Computed values

When K5Na7O6 [C2] is calculated with r2SCAN meta-GGA, the mean atomic volume is 17 Å³ per atom.
When AgI [P6_3/mmc] is calculated with r²SCAN+rVV10, the mean atomic volume is 28 Å³ per atom. Experimentally, AgI (P6mm) has a volume of 34.45 Å³/atom (diffraction).
We ran DFT (PBEsol) on CoPtAgAl3 [P4mm] and found that its mean atomic volume is 14 Å³ per atom.
When NaPbOCl [P4/nmm] is calculated with r²SCAN+rVV10, the mean atomic volume is 26 Å³ per atom.
We ran r2SCAN meta-GGA on LiCuSb [P4/nmm] and found that its mean atomic volume is 18 Å³ per atom.
When Tl2Ag3InTe4 [Pmn21] is calculated with DFT (PBEsol), the mean atomic volume is 29 Å³ per atom.
When 4H-ZnS [P63mc] is calculated with DFT (PBEsol), the mean atomic volume is 19 Å³ per atom. In the lab, it shows a volume of 19.81 Å³/atom (4-layer polytype, diffraction).
We ran PBE+U on FeRhO3 [R3c] and found that its mean atomic volume is 11 Å³ per atom.